Mg2Ni6C [Fm-3m] by DFT-r2SCAN → energy above the convex hull 0.0 meV atom⁻¹, atomization energy per atom 4.51 eV/atom, electronic DOS g(EF) 0.09 per eV per atom, γ_band 1.98 mJ/(mol K²), mass density 6.94 g cm⁻³
Sc4Ag2GaAl [R-3m] by DFT-r2SCAN → energy above the convex hull 5 meV atom⁻¹, atomization energy per atom 3.97 eV/atom, electronic DOS g(EF) 0.57 per eV per atom, γ_band 10.80 mJ/(mol K²), mass density 5.19 g cm⁻³
LaNiO3 [Pnma] by DFT-r2SCAN → energy above the convex hull 0.0 meV atom⁻¹, atomization energy per atom 5.91 eV/atom, electronic DOS g(EF) 0.11 per eV per atom, γ_band 1.35 mJ/(mol K²), mass density 7.23 g cm⁻³ [expt.: LaNiO3 (R-3c): Sommerfeld coefficient = 11.7 mJ/(mol K²) (on a single crystal); LaNiO3 (rhombohedral, R-3c): density = 7.219 g/cm³]
Ba2YPd4Sn3 [P-4m2] by DFT-r2SCAN → energy above the convex hull 68 meV atom⁻¹, atomization energy per atom 4.23 eV/atom, electronic DOS g(EF) 0.52 per eV per atom, γ_band 12.4 mJ/(mol K²), mass density 7.56 g cm⁻³, SOC-corrected formation energy -0.792 eV/atom